Simulation summary

Task: estimate the r²SCAN result for monoclinic Sc₅Ga₃ (C2/m, no. 12).
Answer: volume 20.9 A^3/atom

Q: What does r²SCAN give for tetragonal Mn₂WSi (P4/mmm, no. 123)?
A: The volume is 11.9 A^3/atom.

Task: estimate the Stillinger-Weber (force field) result for triclinic CdHg₅S₂Se₄ (P1, no. 1) ((001)-plane biaxial strain: +0.5%).
Answer: volume 27.2 A^3/atom

Q: What does r²SCAN give for SrNiSn4 (Cmcm)?
A: The volume is 24.6 A^3/atom.

Task: estimate the r2SCAN+U result for monoclinic CeV₂F₈ (C2/m, no. 12).
Answer: volume 13.5 A^3/atom

Task: estimate the r²SCAN result for Pd5Cu (P-6m2).
Answer: volume 14.5 A^3/atom

Q: What does SevenNet-0 (machine-learned potential) give for CrB-type NbB ((001)-plane biaxial strain: -0.8%)?
A: The volume is 11.5 A^3/atom.
Experiment gives unstrained NbB (Cmcm) a volume of 11.39 Å³/atom (diffraction).

Task: estimate the r2SCAN+rVV10 result for BaSrCa2S4 (Imma).
Answer: volume 26.3 A^3/atom

Q: What does r²SCAN give for monoclinic ordered Ga₀.₇₅Al₀.₂₅Sb₀.₇₅As₀.₂₅ (Pm, no. 6)?
A: The volume is 27.5 A^3/atom.

Q: What does PBEsol+U give for rhombohedral CdBe₃Se₃Te (R3m, no. 160)?
A: The volume is 20.8 A^3/atom.

Q: What does r²SCAN give for cubic CmRe₂O₈ (Fm3̄m, no. 225)?
A: The volume is 20.4 A^3/atom.

Task: estimate the MACE-MPA-0 (machine-learned potential) result for monoclinic CaCoS₂O₈ (C2/m, no. 12).
Answer: volume 13.0 A^3/atom